| Crystal | Symmetry | Case | Theory | Result | experimental value |
|---|---|---|---|---|---|
| ScBe intermetallic | Pm-3m | - | PBEsol, harmonic | PBEsol first phonon gap edge ratio (upper/lower, 1 if gapless) 1.1; PBEsol zero-point energy 50.5 meV/atom; PBEsol vibrational entropy S_vib at 298 K 46.0 J/(mol K) | - |
| lanthanum pentanickel (LaNi5) | F-43m | double counting: fixed, kelvin: 600 | PBEsol+DMFT at 600 K with a fixed double counting, paramagnetic | DMFT spectral gap in the paramagnetic state 0.0 eV; effective mass enhancement from dynamical mean-field theory 2.1; Sommerfeld parameter γ per f.u. in dynamical mean-field theory (DMFT) 32.3 mJ/(mol K²); largest long-time local moment (z component, paramagnetic DMFT) 0.6 μB; largest DMFT instantaneous on-site magnetic moment (z component) 1.05 μB | LaNi5 (Haucke compound, P6/mmm): Sommerfeld coefficient 36.48 mJ/(mol K²) (polycrystal, low-temperature calorimetry); LaNi5 (P6/mmm): band gap 0 eV (a metal, no gap) |
| Heusler YAu2In | Fm-3m | - | PBEsol | min. optical phonon freq. at Γ (imag. as negative) 69.35 cm⁻¹; isotropically averaged linear thermal expansion coefficient (TEC) at 300 K 15.29 ppm/°C; macroscopic Grüneisen parameter at 300 K 2.425; isobaric heat capacity C_p at T = 300 K 102.16 J/(mol K); entropy (298.15 K) 196.92 J/(mol K) | - |
| ScZr7Co16In8 intermetallic | Fm-3m | - | a learned potential, harmonic, on a structure that the potential relaxed and DFT didn't | first phononic band gap edge ratio from a machine-learned interatomic potential (upper/lower, 1 when there is no gap) 1.08; E_ZP (ML potential) 32.2 meV/atom; S_vib (298 K, MLIP) 1005 J/(mol K) | - |
| cadmium mercury sulfide (Cd2HgS3) | P3m1 | - | PET-OMAD-S (machine-learned potential) | min. optical phonon freq. at Γ (imag. as negative) 26.71 cm⁻¹; isotropically averaged linear thermal expansion coefficient (TEC) at 300 K 2.445 ppm/°C; macroscopic Grüneisen parameter at 300 K 0.283; isobaric heat capacity C_p at T = 300 K 139.86 J/(mol K); entropy (298.15 K) 236.34 J/(mol K) | - |
| Tm3Lu3AuBi2 intermetallic | P-62m | - | PBEsol, harmonic | PBEsol first phonon gap edge ratio (upper/lower, 1 if gapless) 1; PBEsol zero-point energy 15.1 meV/atom; PBEsol vibrational entropy S_vib at 298 K 452.7 J/(mol K) | - |
| rock-salt RbBr | Fm-3m | - | PBEsol | isotropically averaged linear thermal expansion coefficient (TEC) at 300 K 39.15 ppm/°C; macroscopic Grüneisen parameter at 300 K 1.606; isobaric heat capacity C_p at T = 300 K 52.20 J/(mol K); entropy (298.15 K) 108.16 J/(mol K) | linear thermal expansion coefficient 38.3 10⁻⁶/K (298 K), Grüneisen parameter 1.37 (298.15 K, thermodynamic), heat capacity 51.7 J/(mol K) (298 K), standard entropy 110 J/(mol K) (298.15 K, evaluated compilation) |
| CsCl-type MgRh | Pm-3m | - | PBEsol, quasi-harmonic to first order, at constant pressure, with the electrons' part, if any | PBEsol specific heat at constant pressure at 300 K 47.4 J/(mol K) | - |
| ordered Ga0.5Al1.5O3 | R3 | temperature: 300 | PET-MAD, anharmonic (SCPH), at 300 K, on a structure that the potential relaxed and DFT didn't | mean atomic volume at 300 K by SCPH with a machine-learned force field (MLFF) 8.90 Å^3/atom; SCPH vibrational entropy S_vib at 300 K (MLIP) 60.0 J/(mol K) | - |
| fcc hafnium (Hf) | - | - | PET-OMAD-S (machine-learned potential) | isotropically averaged linear thermal expansion coefficient (TEC) at 300 K 2.324 ppm/°C; macroscopic Grüneisen parameter at 300 K 0.406; isobaric heat capacity C_p at T = 300 K 24.67 J/(mol K); entropy (298.15 K) 51.16 J/(mol K) | Hf (P63/mmc): Grüneisen parameter 1; Hf (hcp, P63/mmc): linear thermal expansion coefficient 5.9 10⁻⁶/K (273 to 1273 K); Hf (α hexagonal): heat capacity 25.7 J/(mol K), standard entropy 43.6 J/(mol K) |
| L12 zirconium trialuminide (ZrAl3) | Pm-3m | - | PBEsol | min. optical phonon freq. at Γ (imag. as negative) 214.9 cm⁻¹; isotropically averaged linear thermal expansion coefficient (TEC) at 300 K 11.23 ppm/°C; macroscopic Grüneisen parameter at 300 K 1.651; isobaric heat capacity C_p at T = 300 K 92.16 J/(mol K); entropy (298.15 K) 100.20 J/(mol K) | ZrAl3 (tetragonal, I4/mmm): linear thermal expansion coefficient 12.1 10⁻⁶/K |
| rubidium hexafluorosilicate (Rb2SiF6) | Fm-3m | - | r²SCAN+rVV10, quasi-harmonic to first order, at constant pressure, with the electrons' part, if any | r2SCAN isobaric heat capacity at 300 K 189.9 J/(mol K) | - |
| HfSiS | P4/nmm | - | PBEsol | entropy (298.15 K) 72.69 J/(mol K) | - |
| Hf3TiB8 | P6/mmm | - | PET-OMAD-S (machine-learned potential) | isotropically averaged linear thermal expansion coefficient (TEC) at 300 K 6.000 ppm/°C; macroscopic Grüneisen parameter at 300 K 1.422; isobaric heat capacity C_p at T = 300 K 197.3 J/(mol K); entropy (298.15 K) 165.8 J/(mol K) | - |
| LuAuAl | P-62m | element: Au | PBEsol, harmonic, at constant volume | PBEsol harmonic phonon heat capacity C_V at 298 K 71.1 J/(mol K) | - |
| ordered Ta0.5Nb0.5C | P4/mmm | - | PET-OMAD-S (machine-learned potential) | isotropically averaged linear thermal expansion coefficient (TEC) at 300 K 6.860 ppm/°C; macroscopic Grüneisen parameter at 300 K 2.122; isobaric heat capacity C_p at T = 300 K 37.70 J/(mol K); entropy (298.15 K) 43.46 J/(mol K) | - |